Compound; Space group; System; Theory; Remark; Result; measured
Al3 Nb1 Ru4; Cmmm; -0.8% isotropic strain within the (100) plane; r2SCAN; -; "DOS within ~0.2 eV of EF 0.406 states/eV per atom; strain-induced change in total energy 2.547 meV atom⁻¹; average in-plane stress (tensile positive) -3.712 GPa"; -
Cs2 Hg1 Rb2 Sb2; R-3m; +2% isotropic strain within the (0001) plane; r2SCAN; -; "hole conductivity effective mass (directional harmonic mean) 1.319 m₀; strain-induced change in total energy 2.650 meV atom⁻¹; average in-plane stress (tensile positive) 0.407 GPa"; -
Hg1 Np3 Rb2 S8; R3m; -; r2SCAN+rVV10; -; "energy above the convex hull 78 meV atom⁻¹; cohesive energy 4.49 eV atom⁻¹; D_calc 4.91 g/cm3; formation energy E_f calculated with spin–orbit coupling (SOC) -1.507 eV atom⁻¹"; -
Mg1 Ni2 Sb2 Ti1; I-42d; hole carriers; r2SCAN+SOC; The undoped crystal's own electrons and holes change the coefficient by 10 μV/K or more up to 10¹⁹ per cm³ at 600 K and up to 10²⁰ at 900 K, and the second set's often at heavier doping and lower temperature too. Those values hang on the gap, and on giving electrons and holes the same relaxation time. HSE06 gives these bands a gap of 0.54 eV; "S at carrier concentration 1e+18 cm⁻³ and T = 300 K 512 μV K⁻¹; S at carrier concentration 1e+19 cm⁻³ and T = 300 K 320 μV K⁻¹; S at carrier concentration 1e+20 cm⁻³ and T = 300 K 165 μV K⁻¹; S at carrier concentration 1e+21 cm⁻³ and T = 300 K 69 μV K⁻¹"; -
Al1 Cu2 S4 Zn1; I-42m; -; r2SCAN; -; "number of electrons in occupied 3d states per Cu atom 9.6; DOS-weighted average of E − EF over occupied Cu 3d states -2.02 eV; number of electrons in occupied 3d states per Zn atom 10; DOS-weighted average of E − EF over occupied Zn 3d states -6.81 eV; number of electrons in occupied 3p states per Al atom 1.6; number of electrons in occupied 3p states per S atom 4.9"; -
Fe2P-type Ni2P; -; -; r2SCAN; -; atomic volume 10.9 Å3/atom; volume = 11.17 Å³/atom (diffraction)
Ga2InN2Sb; Cm; -; PET-OMat-S (machine-learned potential); -; frequency of the lowest Γ-point optical mode (negative values denote imaginary frequencies) 78.17 cm⁻¹; -
ordered GdIn0.125Al0.875O3; P-1; -; r2SCAN; -; magnetic moment 0.00 Bohr magnetons per atom; -